We ran r2SCAN+rVV10 on CuSiB6 (Cmce) and found that its calculated energy band gap is 0.97 eV.

When the Ag-Ga-Sn compound AgGaSn2 (P4/mmm) is calculated with PET-MAD-S 1.6 (machine-learned potential), the ΔH_f is 0.17 eV atom⁻¹.

When Li7Cu (Pmmm) is calculated with MS-PBEl (remark: doubtful: it includes the strain energy of another functional's geometry), the ΔH_f is 0.02 eV atom⁻¹.

We ran r2SCAN meta-GGA on Zr3Co3Zn (Cmcm) and found that its CIELAB lightness L* is 81, its CIELAB red-green coordinate a* is -2, its b* (CIELAB color) is 2 and its C* (CIELAB color) is 3.

We ran vdW-DF2 on barium chromium oxide (BaCrO4) (Pnma) (remark: from a calculation that gave no moduli) and found that its elastic constant C11 is 79.9 GPa, its elastic constant C12 is 42.9 GPa, its elastic constant C13 is 37.0 GPa, its elastic constant C33 is 97.0 GPa, its elastic constant C44 is -1.2 GPa and its elastic constant C66 is 13.2 GPa.

When yttrium magnesium carbide (Y9Mg3C2) (P-3m1) is calculated with r2SCAN meta-GGA, the density of states at the Fermi level is 0.92 per eV per atom.

When the Pt-Ag-In compound Pt2AgIn2 (P4/mbm) is calculated with r2SCAN meta-GGA, the total DOS at the Fermi energy calculated with SOC is 0.31 per eV per atom.

We ran r2SCAN meta-GGA on calcium tantalum oxide (Ca2Ta2O7) (Cmc2_1) and found that its calculated smallest same-k valence-to-conduction gap with SOC is 3.72 eV.

We ran PBEsol+SOC on GdTaO4 (P2/c) (-2% biaxial strain in the (001) plane) and found that its total magnetic moment per atom is 1.16 Bohr magnetons per atom. As measured, unstrained GdTaO4 (C2/c) has a saturation moment per atom of 1.147 μB (powder, saturating magnetisation at 2 K and 9 T).

When B2 CoHf (Pm-3m) is calculated with r2SCAN meta-GGA, the differential Raman cross section per unit volume of the strongest line is 0 ×10⁻⁹ per cm per sr and the summed Raman efficiency ΣS_i (all peaks) is 0 ×10⁻⁹ per cm per sr.

When the Au-In-Bi compound Au2InBi (Pm) is calculated with r2SCAN meta-GGA, the indium electric field gradient (V_zz) is -4.24 ×10²¹ V/m², the asymmetry parameter of the electric field gradient at In is 0.07, the In quadrupolar coupling magnitude is 79.2 MHz, the highest nuclear quadrupole resonance frequency of indium is 13.2 MHz and the bismuth electric field gradient (V_zz) is 2.84 ×10²¹ V/m².

When LaEuPd4Si4 (P4/mmm) is calculated with r2SCAN meta-GGA, the ρλ product along the least favorable axis is 16.3 ×10⁻¹⁶ Ω m².

We ran r2SCAN meta-GGA on AgCu2PS4 (I-42m) and found that its E_hull is 0.0 meV atom⁻¹, its energy of cohesion is 3.57 eV atom⁻¹ and its mass density is 4.44 g/cm³.

We ran r2SCAN+rVV10 on the trigonal Sc2C(01-11)/tetragonal Cu2HgGeS4(110) interface (remark: this method failed a lab check: work of separation) and found that its work of separation is 2.56 J/m^2.

We ran r2SCAN meta-GGA on the W-Ni-Ir compound W5NiIr6 (Immm) and found that its nickel electric field gradient (V_zz) is -2.14 ×10²¹ V/m², its asymmetry parameter of the electric field gradient at Ni is 0.02, its Ni quadrupolar coupling magnitude is 8.37 MHz and its highest nuclear quadrupole resonance frequency of nickel is 4.18 MHz.

We ran HSE06 hybrid DFT on K2Li2ThS4 (C2/m) and found that its calculated smallest direct band-gap energy E_g,dir is 3.49 eV, its calculated band gap including spin-orbit coupling is 3.50 eV and its calculated smallest same-k valence-to-conduction gap with SOC is 3.50 eV.

When H interstitial at the B-type NiSi2(111)/Si(111) interface (areal density 0.49 × 10¹⁴ cm⁻²) is calculated with r2SCAN meta-GGA (remark: another sort of site lies lower; an idealized interface; this method failed its lab check), the segregation energy from bulk Si is -1.18 eV, the interfacial segregation energy relative to bulk NiSi2 is -1.41 eV and the ΔΦ_Bn (doped − undoped) is -0.03 eV.

When the (100) surface of Zr2ReIn (Fm-3m) is calculated with r2SCAN meta-GGA, the specific surface energy is 1.64 J/m^2.

We ran r2SCAN meta-GGA on nickel gallium phosphide (Ni8Ga2P) (Immm) and found that its orbital-resolved DOS at E_F for Ni 3d (eV⁻¹ per Ni atom) is 0.60, its orbital-resolved DOS at E_F for Ga 4s (eV⁻¹ per Ga atom) is 0.037, its orbital-resolved DOS at E_F for Ga 4p (eV⁻¹ per Ga atom) is 0.26 and its orbital-resolved DOS at E_F for P 3p (eV⁻¹ per P atom) is 0.27.

We ran r2SCAN+DMFT at 600 K with a fixed double counting on potassium cobalt nitride (K2CoN) (I4/mcm) (double counting: fixed, bands: r2scan, kelvin: 600) and found that its share of the density of states projected onto magnetic ions at the poorer gap edge in dynamical mean-field theory (0 if there is no gap or a wide band sets it) is 0.00 %.

When LuRa2SbO6 (Fm-3m) is calculated with r2SCAN meta-GGA, the mean atomic volume is 15.1 Å³/atom.

We ran r2SCAN+rVV10 on a random alloy of AgGaTe1.8S0.2 (I-42d) and found that its average first-neighbour Ag–Te interatomic distance is 2.77 Å, its average first-neighbour Ag–S interatomic distance is 2.55 Å, its average first-neighbour Ga–Te interatomic distance is 2.62 Å and its average first-neighbour Ga–S interatomic distance is 2.34 Å.

When I2AsF6 (C2/m) is calculated with r2SCAN+rVV10, the electron effective mass is 17.00 m_e.

We ran r2SCAN meta-GGA on the Co-V-In compound Co2VIn (P4/mmm) and found that its orbital-resolved DOS at E_F for Co 3d (eV⁻¹ per Co atom) is 0.28, its orbital-resolved DOS at E_F for V 3d (eV⁻¹ per V atom) is 1.27, its orbital-resolved DOS at E_F for In 5s (eV⁻¹ per In atom) is 0.016 and its orbital-resolved DOS at E_F for In 5p (eV⁻¹ per In atom) is 0.064.

We ran r2SCAN meta-GGA on CaRhF6 (P312) and found that its electron effective mass is 31.00 m_e.

When Ga2MgTe2Se2 (P1) (T = 300 K) is calculated with r2SCAN+rVV10, the ω at 50% κ_ph accumulation is 33 cm^-1 and the ω at 90% κ_ph accumulation is 75 cm^-1.

When BaMnS2O8 (P321) is calculated with r2SCAN+U, the calculated change in the smallest direct energy gap per unit volumetric strain is -1.60 eV, the logarithmic derivative of the magnetic moment with respect to volume is 0.00 and the bulk modulus of elasticity is 28.2 GPa.

When CGe2Si5 (P3m1) is calculated with DFT (PBEsol), the lowest optical-branch frequency at the BZ center (negative for an imaginary mode) is 69.17 cm^-1.

We ran r2SCAN meta-GGA on Cs3B6H12S4Br (P63mc) (at 300 K) and found that its frequency at 50% cumulative lattice thermal conductivity for 100 nm grains is 27 cm^-1 and its frequency at 90% cumulative lattice thermal conductivity for 100 nm grains is 65 cm^-1.

When SrNi3 (R-3m) is calculated with OFR2, the mean atomic volume is 17.7 Å³/atom.

When Co3N (P6322) is calculated with r2SCAN meta-GGA, the thermal expansion coefficient along the a axis at 300 K is 9.2 ppm/K, the thermal expansion coefficient along the b axis at 300 K is 9.2 ppm/K and the coefficient of thermal expansion (CTE) in the c direction at 300 K is 10.4 ppm/K.

We ran r2SCAN+D3(BJ) on an ultrathin sheet of ZnPbSeTe (two monolayers stacked with a 180° twist, selenium above zinc) and found that its adhesion energy between the two layers is 0.256 J/m^2.